Computed values

Mg3ZnO4 [P-43m]; a hybrid's calculation of manganese's light (HSE06 ΔSCF on r2SCAN+U's structure, scaled to measurement); Mn²⁺ emission energy 2.319 eV